Computed values

We ran r2SCAN with HSE06 band edges on a S vacancy defect (VS) in CuHg$_2$BS$_4$ (#82) (in the growth that favours it most) (remark: further charges may be stable) and found that its E$_{form}$ at the VBM (q = +2) is -0.11 eV and its E$_{form}$ at the VBM (q = 0) is 0.49 eV. When La$_2$NiIr$_3$Sn$_4$ (#115) is calculated with DFT-r2SCAN, the ρ × λ (worst axis) is 55.3 ×10⁻¹⁶ Ω m². We ran r2SCAN with HSE06's shift on a-Al$_{13.5}$Zr$_{12.5}$Si$_{9.6}$O$_{64.4}$ (remark: a learned potential made the glass) and found that its calculated Tauc gap energy E$_T$ is 5.472 eV and its n at 633 nm is 1.816. When Sr$_2$Sn$_2$Bi (#65) is calculated with r2SCAN+rVV10, the mean Bader basin volume V$_{Bader}$ of Sr is 21.8 Å^3, the mean Bader basin volume V$_{Bader}$ of Sn is 36.7 Å^3 and the mean Bader basin volume V$_{Bader}$ of Bi is 48.7 Å^3. We ran DFT-HSE06 on (010)-oriented ScSi contact on (001)-oriented silicon, with selenium substituted for silicon at the interface (1.69×10¹⁴ per cm²) (remark: the Fermi level reaches a band edge; a lone dopant may differ; an idealized interface; the same calculation in r2SCAN failed its lab check) and found that its n-type SBH modulation by the interfacial dopant, relative to the undoped contact is 0.08 eV. When Sc$_2$InSi$_2$ (#127) is calculated with DFT-r2SCAN, the first-neighbor distance r(Si–Si) is 2.32 Å, the In–Si nearest-neighbor distance is 2.75 Å and the Sc–Si nearest-neighbor distance is 2.79 Å. We ran DFT-r2SCAN on SrMg$_6$Sn$_6$ (#71) and found that its Im ε$_{inter}$ at ħω = 3 eV is 15 and its Im ε$_{inter}$ at ħω = 5 eV is 3.3. We ran r2SCAN+rVV10 on Ba$_3$SeS$_2$ (#15) and found that its electron effective mass is 0.44 m₀. We ran SCAN+rVV10 on Ti$_2$Co (#140) and found that its V/N is 14.5 Å³ per atom. When Ti2Co (Fd-3m) is measured, the volume is 12.70 Å³/atom (diffraction). We ran r2SCAN+U on spinel Cu$_2$GeO$_4$ (#141) and found that its elastic shear modulus is 61 GPa and its Young's modulus (Y) is 157 GPa. We ran DFT-r2SCAN on CrCu$_3$ (#139) (remark: not the ground state) and found that its formation energy is 0.15 eV/atom. When YLuNi$_4$Sb$_2$ (#187) (1 + 1 superlattice) is calculated with DFT-r2SCAN, the electronic density of states near the Fermi level (within about 0.4 eV) is 0.593 states/eV per atom.